Mn3Sn [Fm-3m] by DFT (r2SCAN) => μ_0M_s 0.60 T, spin polarization at E_F -56 %
TlSr4Al2O9 [I4/mmm] by DFT (r2SCAN) => μ_0M_s 0.025 T, spin polarization at E_F -55 %
Hf6CrRu5 [Immm] by DFT (r2SCAN) => μ_0M_s 0.10 T, spin polarization at E_F -59 %
CrAsSe [Pca21] by DFT (r2SCAN) => μ_0M_s 0.61 T
LiAg2RuF8 [P2/m] by DFT (r2SCAN) => μ_0M_s 0.20 T, spin polarization at E_F -100 %
ordered KMg0.5Zn1.5F6 [R-3m] by DFT (r2SCAN) => μ_0M_s 0.087 T, spin polarization at E_F -100 %
NiCo2MnTe6 [R3] by DFT (r2SCAN) => μ_0M_s 0.28 T, spin polarization at E_F 43 %
TaMnCoIr [Pmmm] by DFT (r2SCAN) => μ_0M_s 1.16 T, spin polarization at E_F 69 %
LaCo2As2 [P4/nmm] by DFT (r2SCAN) => μ_0M_s 0.14 T, spin polarization at E_F -5 %; vs experiment: LaCo2As2 (I4/mmm): saturation moment per atom = 0.2 μB (single crystal, 2 K, magnetization against field)
ZrFePt2 [P4/mmm] by DFT (r2SCAN) => μ_0M_s 0.38 T, spin polarization at E_F -54 %
K3NpPu3S8 [R-3m] by r2SCAN+rVV10 => μ_0M_s 0.49 T
TlVPS5 [C2/m] by DFT (r2SCAN) => μ_0M_s 0.059 T
VFePd4 [Pmmm] by DFT (r2SCAN) => μ_0M_s 0.29 T, spin polarization at E_F -42 %
Tl2Cu3AcF12 [R-3m] by DFT (r2SCAN) => μ_0M_s 0.17 T, spin polarization at E_F -100 %
Ni2Pt5Cu2 [C2/m] by DFT (r2SCAN) => μ_0M_s 0.31 T, spin polarization at E_F -51 %
Ir2FeSi [Cmcm] by DFT (r2SCAN) => μ_0M_s 0.85 T, spin polarization at E_F -26 %